Within GGA-PBEsol, monoclinic Zn2Cd2STe3 (Pm, No. 6) (remark: without LO-TO splitting) is found to have a maximum zone-center phonon frequency (no LO-TO splitting) of 248 cm⁻¹. Within mBEEF, tetragonal Al2W2Ti (P4/mbm, No. 127) is found to have a density of states N(E) averaged over approximately EF ± 0.2 eV of 0.351 states/eV per atom. Within r²SCAN, monoclinic GdO2 (C2/m, No. 12) (calculated at 300 K) is found to have a phonon frequency below which 50% of the heat is carried of 68 cm⁻¹ and a phonon frequency below which 90% of the heat is carried of 158 cm⁻¹. Within r²SCAN, trigonal RuBiCaO6 (P-31c, No. 163) is found to have a Vzz(Ca) of -0.29 ×10²¹ V/m², an asymmetry parameter η of the Ca EFG tensor of 0.62, a magnitude of the Ca quadrupole coupling constant of 0.283 MHz, a frequency of the uppermost Ca NQR line of 0.058 MHz, a Vzz(Bi) of 17.0 ×10²¹ V/m² and an asymmetry parameter η of the Bi EFG tensor of 0.12. Within r²SCAN, Y2Pd2Ga (Immm) is found to have an interband ε2 at 0.5 eV of 53, an interband ε2 at 0.75 eV of 33, an interband ε2 at 1 eV of 31, an interband ε2 at 1.25 eV of 31, an interband ε2 at 1.5 eV of 21 and an interband ε2 at 2 eV of 13. Within r²SCAN, orthorhombic GaCu2GdSr2O7 (Ima2, No. 46) is found to have a band gap pressure coefficient of 1.9 meV/GPa, a calculated dE_g/d ln V of -0.24 eV, a calculated volume deformation potential of the minimum direct band gap of -0.44 eV, a logarithmic volume derivative of the magnetic moment of 0.05 and an inverse volume compressibility of 125 GPa. hexagonal Ru5Nb (P-62m, No. 189) was studied in PBEsol+DMFT, where its maximum PM-phase persistent d-shell moment equals 0.126 μ_B, its maximum instantaneous local moment of a d shell equals 1.714 μ_B and its effective mass enhancement equals 1.185. Within r²SCAN, trigonal MnNb2C2 (P-3m1, No. 164) is found to have a magnetic moment per atom of 0.57 Bohr magnetons per atom. monoclinic Nb2CuO6 (C2/m, No. 12) was studied in r2SCAN+U, where its mean atomic volume equals 12.1 Å³/atom. As measured, Nb2CuO6 (Pbcn) has a volume of 11.26 Å³/atom (diffraction). Within r²SCAN, Pt2CuIn (P4/mmm) is found to have a ρ × λ (worst axis) of 19.2 ×10⁻¹⁶ Ω m². Within GGA-PBEsol, tetragonal Ga4PdCr6 (P4/mmm, No. 123) is found to have a maximum local magnetic moment of 0.91 μ_B, a volume magnetization μ0M of 0.01 T and a spin polarization ratio at the Fermi energy (absolute value) of 5 %. Within r²SCAN, tetragonal CoTi3 (I-42m, No. 121) is found to have a N(EF) of 1.04 per eV per atom.